rhombohedral Zn2Ba2CsF9 [No. 160] by DFT (r2SCAN) => nearest-neighbour bond length d(Zn–F) 1.96 angstrom, nearest-neighbour bond length d(Ba–F) 2.74 angstrom, nearest-neighbour bond length d(Cs–F) 2.93 angstrom
monoclinic Mo2Fe2MgO8Cl2 [No. 12] by r²SCAN+U => m*_DOS (electrons) 3.5 m0, Nc at 300 K 1.7e+20 per cm³, splitting between the lowest CB and the next like-spin CB 0.03 eV, effective hole mass 6.7 m0, mdh* 5.7 m0, effective density of states for holes at T = 300 K 3.5e+20 per cm³
tetragonal Zr2N2S [No. 139] by DFT (PBEsol) (remark: without LO-TO splitting) => maximum zone-center phonon frequency (no LO-TO splitting) 625 cm⁻¹
hexagonal PtMg3 [No. 185] by DFT (r2SCAN) => enthalpy of formation -0.62 eV atom⁻¹; vs measured: formation enthalpy = -215.6 kJ/mol (powder, 298 K, solution calorimetry)
hexagonal GdK3Si2O7 [No. 193] by DFT (r2SCAN) => K 3p PDOS per atom integrated over occupied states 6.0, DOS-weighted average of E − E_VBM over occupied K 3p states -12.10 eV, Gd 5d PDOS per atom integrated over occupied states 1.2, DOS-weighted average of E − E_VBM over occupied Gd 5d states -2.67 eV, Gd 4f PDOS per atom integrated over occupied states 7.1, DOS-weighted average of E − E_VBM over occupied Gd 4f states -1.89 eV
orthorhombic Ca4GeSi [No. 65], (100) facet by DFT (r2SCAN) => electron work function 2.46 eV
tetragonal Ga2Rh3Ta [No. 123] by DFT (r2SCAN) => Ga 4p PDOS per atom integrated over occupied states 2.1, Ga 4p-band center vs. EF (occupied states) -4.58 eV
cubic ZnTi3N [No. 221] by DFT (r2SCAN) => shear modulus μ 100 GPa, modulus of elasticity 251 GPa
monoclinic NbTiHf2C4 [No. 10] by DFT (r2SCAN) => single-crystal elastic constant C11 533 GPa, single-crystal elastic constant C12 127 GPa, single-crystal elastic constant C13 134 GPa, single-crystal elastic constant C22 538 GPa, single-crystal elastic constant C23 135 GPa, single-crystal elastic constant C33 533 GPa
amorphous Hf2Si2O5N2, holes trapped by the film itself by hybrid DFT (HSE06) (remark: this method failed its lab check in oxides; a learned potential made the glass) => σ[ε(+2/+1)] over sites, level referenced to the VBM 0.70 eV, σ[ε(+1/0)] over sites, level referenced to the VBM 0.17 eV, σ[ε(+2/0)] over sites, level referenced to the VBM 0.29 eV
tetragonal Cd3Mg2Se5 [No. 119] by r²SCAN+rVV10 and r²SCAN => ⟨ħω_LO⟩ 29 meV
CaLaFeCrO6 [Pc] by r²SCAN+U => energy offset ΔE to the next same-spin valence band 0.00 eV
rhombohedral BeTe [No. 166], at 300 K by r²SCAN+rVV10 => cubic force at classical thermal amplitudes (% of harmonic) 19, four-phonon share of heat-carrying phonon scattering in per cent 8, tunnelling contribution as a percentage of thermal conductivity 0.00
full-Heusler SnNi2Sc, Ni_Sc + Sc_Ni antisite pair, charge: 0 by DFT (r2SCAN) => swap energy ΔE_swap for two nearby atoms 2.27 eV
Ba4CoTa10O30 [Imm2] by r²SCAN+U => electron effective mass along the a axis 0.38 m0, electron effective mass me* along the b direction 0.46 m0
triclinic MgBi4O8 [No. 1] by DFT (r2SCAN) (remark: signs depend on the cell's orientation) => linear electrooptic coefficient r33 (ionic term) 10.9 pm/V, linear electrooptic coefficient r11 (ionic term) -5.69 pm/V, linear electrooptic coefficient r23 (ionic term) 5.60 pm/V, linear electrooptic coefficient r42 (ionic term) 4.24 pm/V, linear electrooptic coefficient r22 (ionic term) -0.59 pm/V, linear electrooptic coefficient r61 (ionic term) -1.58 pm/V
orthorhombic SnZn2Hf2 [No. 65] by DFT (PBEsol) => bulk modulus B0 121 GPa
Sr2ZnAs2 [Ibam], at 600 K by r²SCAN+rVV10 => a-axis lattice thermal conductivity of a single 100 nm grain 0.96 W/(m K), lattice thermal conductivity along the b axis within a single 100 nm grain 0.85 W/(m K), intragranular κ_lat along the c axis (grain size 100 nm) 1.1 W/(m K)
orthorhombic Pd4Ni2P3 [No. 38] by DFT (r2SCAN) => Ni 3d contribution to N(EF) in states per eV per Ni atom 0.65, Pd 4d contribution to N(EF) in states per eV per Pd atom 0.36, P 3p contribution to N(EF) in states per eV per P atom 0.48
K3CuP2S7 [P21/c] by r²SCAN+rVV10 => atomic volume 24.6 Å³/atom
Pb2ZnSi2O7 [P-421m] by DD-r²SCANH with spin-orbit coupling => bandgap difference (lowest direct − fundamental, DD-r2SCANH) 0.00 eV
monoclinic GeIr2Se5 [No. 10], electron transport by HSE06+SOC => highest power factor normalised by the relaxation time at 300 K 5.0 ×10¹⁰ W/(m K² s), highest power factor normalised by the relaxation time at 600 K 11 ×10¹⁰ W/(m K² s), highest power factor normalised by the relaxation time at 900 K 18 ×10¹⁰ W/(m K² s)
orthorhombic Cs2UO9P2 [No. 59], nitrogen incorporated on the oxygen sublattice (NO), site 2b at 0.25 0.75 0.09 by r²SCAN with HSE06 band edges => (0/-) acceptor level above the valence band 2.25 eV, (0/-) acceptor level below the conduction band 2.10 eV
monoclinic PtAg2NaCl8 [No. 10] by hybrid DFT (HSE06) => theoretical electronic band gap 0.39 eV